Dy₃Pt₂Ga₉ [Immm]
functional: DFT-r2SCAN
shear modulus G: 60.4 GPa
elastic modulus (E): 151 GPa
Poisson's ratio (μ): 0.25
volumetric mass density: 9.84 g cm⁻³
B: 99.7 GPa
A_U: 0.41

KLiO [Cmce], electrons
functional: r2SCAN with spin–orbit coupling
thermoelectric power (TEP) at 300 K with doping of 1e+18 per cubic centimetre: -398 μV K⁻¹
thermoelectric power (TEP) at 300 K with doping of 1e+19 per cubic centimetre: -208 μV K⁻¹
thermoelectric power (TEP) at 300 K with doping of 1e+20 per cubic centimetre: -66 μV K⁻¹

FeZrF6 [P-1]
functional: r2SCAN+U
phonon contribution to the Helmholtz free energy (T = 50 K): 48 meV atom⁻¹
phonon contribution to the Helmholtz free energy (T = 100 K): 45 meV atom⁻¹
phonon contribution to the Helmholtz free energy (T = 200 K): 30 meV atom⁻¹
phonon contribution to the Helmholtz free energy (T = 298 K): 6 meV atom⁻¹
phonon contribution to the Helmholtz free energy (T = 600 K): -107 meV atom⁻¹
phonon contribution to the Helmholtz free energy (T = 1000 K): -315 meV atom⁻¹

Y₂NiAl₄Ge₂ [I4/mmm]
functional: DFT-r2SCAN
bulk modulus K: 97 GPa

titania(B), nitrogen on the oxygen site (N_{O}), lattice site 4i, frac. coords [0.26, 0, 0.15]
functional: r2SCAN with HSE06 band edges
emission FWHM at 300 K for electron capture in charge state 0: 0.68 eV

LaIrIn [P6̄2m]
functional: DFT-r2SCAN
ħω_p (intraband, unscreened): 3.13 eV
minimum principal-axis bare plasma energy ħω_p,min: 2.71 eV
lowest plasmon energy: 12.82 eV
solar absorptivity of the opaque material: 43 %
VLT (10 nm film): 22 %
spectral extent of optical hyperbolicity: 0.00 eV

BaZnGeSe₄ [Ama2]
functional: r2SCAN+rVV10
phonon contribution to the Helmholtz free energy (T = 50 K): 25 meV atom⁻¹
phonon contribution to the Helmholtz free energy (T = 100 K): 19 meV atom⁻¹
phonon contribution to the Helmholtz free energy (T = 200 K): -6 meV atom⁻¹
phonon contribution to the Helmholtz free energy (T = 298 K): -41 meV atom⁻¹
phonon contribution to the Helmholtz free energy (T = 600 K): -195 meV atom⁻¹
phonon contribution to the Helmholtz free energy (T = 1000 K): -458 meV atom⁻¹

PdB [Pnma]
functional: MN15-L
density of states within about 0.4 eV of the Fermi energy: 0.356 states/eV per atom

K₃IrO₄ [I4/mmm]
functional: r2SCAN shifted to the HSE06 gap
calculated absorption onset energy minus bandgap: 0.51 eV
threshold energy for direct absorption of 10 per micrometer: 3.65 eV
direct contribution to the absorption coefficient at 589 nm: 1.1 per μm
maximum theoretical PV efficiency for a 0.5-micrometer-thick absorber (direct absorption only): 8.9 %

RbKCu2C4 [P-4m2], 1 + 1 superlattice
functional: PBE0-1/3
strong-absorption edge at α = 10 × 10⁴ cm⁻¹: 4.845 eV
reflectance (589 nm): 8.012 %
index of refraction at 589 nm: 1.790
extinction coefficient at 589 nm: 0.000
index of refraction at 193 nm: 1.388
extinction coefficient at 193 nm: 1.143

Li₂Ga₂GeS₆ [Fdd2]
functional: DFT-r2SCAN
electron occupation of the 4s subshell per gallium atom: 0.9
centre of gravity of the occupied Ga 4s states with respect to the top of the valence band: -7.24 eV
electron occupation of the 4p subshell per gallium atom: 1.7
electron occupation of the 4s subshell per germanium atom: 1.2
centre of gravity of the occupied Ge 4s states with respect to the top of the valence band: -9.66 eV
electron occupation of the 4p subshell per germanium atom: 2.1

CoFe5 [Amm2], +2.4% uniaxial strain along [100]
functional: MEAM (force field)
V/N: 11.8 Å^3/atom

AgCuZnF6 [C2/c]
functional: r2SCAN+U
V/N: 12.7 Å^3/atom

Ba₄CoTi₂O₁₀ [Cmce]
functional: r2SCAN+U
E_above_hull: 0.0 meV atom⁻¹
volumetric mass density: 5.79 g cm⁻³

La2Pd4InSi3 [P-4m2]
functional: DFT-r2SCAN
density of states within about 0.4 eV of the Fermi energy: 0.532 states/eV per atom

Mg3ZnS4 [P-43m], neutral Zn vacancy, Zn-rich
functional: DFT-r2SCAN
ΔE_f: 5.32 eV

antiperovskite Li₃SeH, +0.5% (111) biaxial strain
functional: DD-RSH-CAM
calculated bandgap: 5.02 eV

C₁₂H₈CuN₄S₂ [C2/c]
functional: r2SCAN+rVV10
net spin moment: 0.04 μ_B/atom

Rb2TcF6 [P-3m1]
functional: DFT-r2SCAN
net spin moment: 0.00 μ_B/atom

KYS₂ [R3̄m]
functional: DFT-r2SCAN
V/N: 25.9 Å^3/atom
expt.: volume = 25.54 Å³/atom (293 K, diffraction)

TiIr [Amm2]
functional: DFT-r2SCAN
resistivity × MFP, worst axis: 15.1 ×10⁻¹⁶ Ω m²

K₂NaInCl₆ [P2₁/c]
functional: r2SCAN+rVV10 shifted to the HSE06 gap
n_∞: 1.68
high-frequency relative permittivity: 2.81
index of refraction at 589 nm: 1.70
optical birefringence (λ → ∞): 0.002
birefringence Δn at 589 nm: 0.002
reciprocal dispersive power: 41

MgIn₂SnAs₄ [I4̄2m]
functional: DFT-r2SCAN
directionally averaged hole effective mass (harmonic mean): 0.121 mₑ

Hf6RhTe2 [P-62m]
functional: DFT-r2SCAN
resistivity × MFP, worst axis: 80.1 ×10⁻¹⁶ Ω m²